Computed values

HSE06 hybrid DFT predicts that MgSnSbAs (Cc, no. 9) has a volume of 30.9 Å³ per atom.

r²SCAN+D3(BJ) gives KHI2 (I4/mcm, no. 140) a volume of 33.5 Å³ per atom.

r²SCAN+U gives a random alloy of V0.5Mn0.5O2 (P42/mnm) a volume of 9.5 Å³ per atom.

PET-OMat-S (machine-learned potential) gives ordered Li2HfSe2.5S0.5 (Pm, no. 6) a volume of 20.5 Å³ per atom.

MACE-MPA-0 (machine-learned potential) gives Ba2Bi2O7 (Imma, no. 74) a volume of 17.3 Å³ per atom.

HSE06 hybrid DFT gives CaLaZr2O6 (R32, no. 155) a volume of 13.5 Å³ per atom.

r2SCAN meta-GGA gives Rh2CuSn4 (R-3m, no. 166) a volume of 20.0 Å³ per atom.

r²SCAN+rVV10 gives K2PdTe2 (Immm, no. 71) a volume of 31.9 Å³ per atom.

optPBE-vdW gives Hf3RhFe2Al3 (P-62m) a volume of 16.1 Å³ per atom.

vdW-DF-cx predicts that AgTeF6 (Fm-3m, no. 225) (under biaxial strain of +1.6% in the (111) plane) has a volume of 20.4 Å³ per atom.

r2SCAN meta-GGA gives CdPtPuO6 (P-31c, no. 163) a volume of 13.2 Å³ per atom.

r2SCAN meta-GGA gives Ta4InSe4S4 (F-43m, no. 216) a volume of 22.1 Å³ per atom.

r²SCAN+rVV10 gives CdGaSbS (Pmn21) a volume of 26.6 Å³ per atom.

PET-OMat-S (machine-learned potential) gives CaBi2O6 (P-31m, no. 162) a volume of 15.5 Å³ per atom.

HSE06 hybrid DFT gives Pd4PtAg4 (I4/mmm, no. 139) a volume of 16.0 Å³ per atom.

SevenNet-0 (machine-learned potential) predicts that FeSn2 (Fmmm, no. 69) has a volume of 18.6 Å³ per atom. Experiment gives FeSn2 (I4/mcm) a volume of 18.92 Å³/atom (295 K, diffraction).

r²SCAN+rVV10 gives Rb2MgTiS4 (I-4, no. 82) a volume of 28.5 Å³ per atom.

GGA-PBEsol gives Ba2TlSbO6 (Fm-3m, no. 225) (under biaxial strain of -4.5% in the (001) plane) a volume of 14.1 Å³ per atom.

SevenNet-0 (machine-learned potential) predicts that Ba2SrF6 (Immm, no. 71) has a volume of 19.4 Å³ per atom.

r2SCAN meta-GGA gives La7Pt16 (I-42m) a volume of 20.7 Å³ per atom.

r²SCAN+rVV10 predicts that In5Te6 (C2/m, no. 12) has a volume of 30.4 Å³ per atom.

r²SCAN+U+rVV10 gives TlNiInCl6 (P312, no. 149) a volume of 27.5 Å³ per atom.

r²SCAN+SOC predicts that WMnNiAl (F-43m, no. 216) has a volume of 12.6 Å³ per atom.

SevenNet-0 (machine-learned potential) gives SrHgF4 (P4/mmm, no. 123) a volume of 16.0 Å³ per atom.

MACE-MPA-0 (machine-learned potential) predicts that BaBi2Al2O7 (R32, no. 155) has a volume of 18.7 Å³ per atom.

r²SCAN+rVV10 predicts that V2O5 (P2_1/c, no. 14) has a volume of 14.0 Å³ per atom. Measurements on V2O5 (Pmmn) find a volume of 12.80 Å³/atom (292 K, diffraction).

BLYP gives ZnSeO3 (Pbca, no. 61) a volume of 16.7 Å³ per atom. Experiment gives it a volume of 13.40 Å³/atom (diffraction).

GGA-PBEsol predicts that MoSbF6 (R-3) has a volume of 16.2 Å³ per atom.

GGA-PBEsol predicts that BaSrNiSbO6 (F-43m) has a volume of 12.4 Å³ per atom.

r2SCAN meta-GGA predicts that NaHS (R3m, no. 160) has a volume of 16.8 Å³ per atom.

GGA-PBEsol gives cubic perovskite CsTaO3 a volume of 13.8 Å³ per atom.

r2SCAN meta-GGA gives ScMgPdZn (F-43m) a volume of 17.2 Å³ per atom.